Computed values

Mo$_2$TiTa in Fm$\bar{3}$m was studied in r2SCAN, where its dimensionless electron–phonon coupling λ$_{el}$-ph equals 0.810 and its electronic mean free path ℓ at 300 K equals 4.104 nm. K2PtP2 in Cmcm was studied in HSE06, where its calculated band gap equals 1.18 eV. Cd$_2$LiBr$_2$Cl$_3$ in P3m1 was studied in r2SCAN+D4, where its mean atomic volume equals 25.9 Å3/atom. Within PBE, half-Heusler LiMgSb in F-43m is found to have a calculated band gap of 0.94 eV. AlSb in F-43m (at 2 GPa) was studied in PBEsol, where its ν (Hill average) equals 0.297, its polycrystalline P-wave velocity equals 4.809 km/s, its S-wave velocity of the polycrystalline material equals 2.586 km/s and its θ$_D$ from elastic constants equals 282.5 K. Experiment gives AlSb (F-43m) at ambient pressure a longitudinal speed of sound of 4.91 km/s and a transverse speed of sound of 2.84 km/s. Experiment gives AlSb (zincblende, F-43m) at ambient pressure a Poisson's ratio of 0.33 and a Debye temperature of 292 K (300 K). Within RPBE, diamond (C) (+1.6% strain applied along the [001] axis) (remark: without LO-TO splitting) is found to have a top zone-centre optical mode of 1267 1/cm. In experiments on unstrained C (diamond, Fd-3m), the highest zone-centre phonon is 1331 cm⁻¹ (Raman). Within LDA, Cs2CrCl6 in Fm-3m is found to have an absorption length at 30.4 nm (TDDFT) of 151.2 nm, an absorption length at 58.4 nm (TDDFT) of 9.3 nm, a reflectivity at 30.4 nm (TDDFT) of 0.39 %, a reflectivity at 58.4 nm (TDDFT) of 12.9 % and an α⁻¹(30.4 nm)/α⁻¹(58.4 nm) of 16.2. Within r2SCAN+rVV10, Hf2S in P63/mmc is found to have a calculated density of 11.22 g/cm³, an energy relative to the most stable decomposition products of -39 meV/atom, a cohesive energy of 6.68 eV per atom and an electronic DOS g(E$_F$) of 0.37 per eV per atom. Measurements on Hf2S (P63/mmc) find a density of 11 g/cm³ (x-ray). ZnF$_2$ in Pa$\bar{3}$ (temperature: 300) was studied in r2SCAN, where its largest principal value of the r2SCAN BTE lattice thermal conductivity tensor at 300 K equals 4.71 W/mK, its worst-direction phonon thermal conductivity k$_{ph}$ at 300 K (Boltzmann transport, r2SCAN) equals 4.71 W/mK, its anisotropy factor κ$_{lat}$(max)/κ$_{lat}$(min) at T = 300 K from the BTE with the r2SCAN meta-GGA equals 1.00, its r2SCAN-BTE orientationally averaged lattice thermal conductivity at 300 K in the isotopically pure limit equals 4.74 W/mK, its mode-averaged phonon linewidth normalized by frequency at 300 K with the r2SCAN meta-GGA equals 4.1 % and its fractional contribution of intermode tunnelling to κ$_{ph}$ at T = 300 K from the phonon Boltzmann equation in r2SCAN equals 13 %. ⅔ OH + ⅓ F on diamond (111) at +2% strain was studied in VASP (PBE), where its energy of grafting equals 1.18 eV per site, its ionisation potential equals 6.09 eV and its electron affinity (E$_{vac}$ − E$_C$) equals 2.08 eV. Ca$_3$TeO$_6$ in R3 was studied in HSE06, where its calculated direct band gap equals 5.56 eV. Within r2SCAN+rVV10, BiAuLi$_2$ in F$\bar{4}$3m is found to have a ΔH$_f$ of -0.45 eV per atom. Within PBEsol, ordered Cd$_{0.5}$Zn$_{0.5}$S in P$\bar{4}$m2 is found to have an elastic stiffness coefficient c$_{13}$ of 60.41 GPa, an elastic stiffness coefficient c$_{33}$ of 93.00 GPa, an elastic stiffness coefficient c$_{44}$ of 33.71 GPa, a ν (Hill average) of 0.344, a polycrystalline P-wave velocity of 4.713 km/s and a S-wave velocity of the polycrystalline material of 2.299 km/s. tetragonal TiPbO$_3$ ((001) plane strained biaxially by -2%) was studied in PBEsol on HSE06 bands + SOC, where its isotropically averaged hole mobility (T = 300 K) equals 65.28 cm²/(V s), its in-plane averaged hole mobility μ$_h$ (strained plane, T = 300 K) equals 80.87 cm²/(V s) and its out-of-plane hole mobility at 300 K (normal to the strain plane) equals 34.10 cm²/(V s). Pb2NbTiO6 in P4/mmm was studied in MACE-MPA-0 (machine-learned potential), where its lowest optical-branch frequency at the BZ center (negative for an imaginary mode) equals -71.94 1/cm. HfTi$_3$CN$_3$ in P4mm was studied in r2SCAN, where its lattice parameter a equals 3.072 Å, its length of lattice vector c equals 8.721 Å, its calculated density equals 7.587 g/cm³ and its nearest-neighbor distance averaged over all atoms equals 2.105 Å. Li3(OH)2I in Cmcm was studied in r2SCAN+D4, where its total magnetic moment per atom equals 0.00 Bohr magnetons per atom. Within r2SCAN, Ag$_3$PSe$_4$ in Pmn2$_1$ is found to have a ΔH$_f$ of -0.16 eV per atom. Within r2SCAN, Sr6Si2C in I4/m is found to have a mean atomic volume of 32.1 Å3/atom. Within PET-OMat-S (machine-learned potential), PtS in P42/mmc (-1.5% uniaxial strain along [001]) is found to have a mean atomic volume of 19.0 Å3/atom. Experimentally, unstrained PtS (P42/mmc) has a volume of 18.36 Å³/atom (diffraction). Within r2SCAN, 3R-NbS$_2$ (remark: the magnetic order is undecided) is found to have a largest site-resolved magnetic moment of 0.46 μB, a magnetization of 0.16 T, a magnitude of the spin polarisation P at the Fermi energy of 74 % and a magnetic energy difference ΔE = E$_{other}$ − E$_{FM}$ (lowest-energy other order) of 2 meV per magnetic atom. NbO$_3$CN in P1 was studied in r2SCAN+rVV10, where its calculated band gap equals 2.34 eV. A freestanding sheet of ordered In$_{0.5}$Ga$_{0.5}$Se in R3m (1L nanosheet) was studied in PBEsol+D3(BJ), where its energy of cleavage equals 0.50 J m-2. Within r2SCANh, beta-TiLi$_2$O$_3$ in C2/c is found to have a calculated direct band gap of 4.69 eV, a calculated density of 3.48 g/cm³ and an energy relative to the most stable decomposition products of -56 meV/atom. Experiment gives it a density of 3.411 g/cm³ (β, ceramic, biphasic sample, nominal 90 mol% TiLi2O3 in Li4SiO4, XRD Rietveld refinement).